alpha-lithium gallate by DFT-HSE06 -> volume 8.8 Å³ per atom [measured: LiGaO2 (Pna21): volume = 10.75 Å³/atom (diffraction)]
Cu2LaCs3Te4 (C2/m) by r²SCAN+rVV10 -> calculated least direct gap 1.44 eV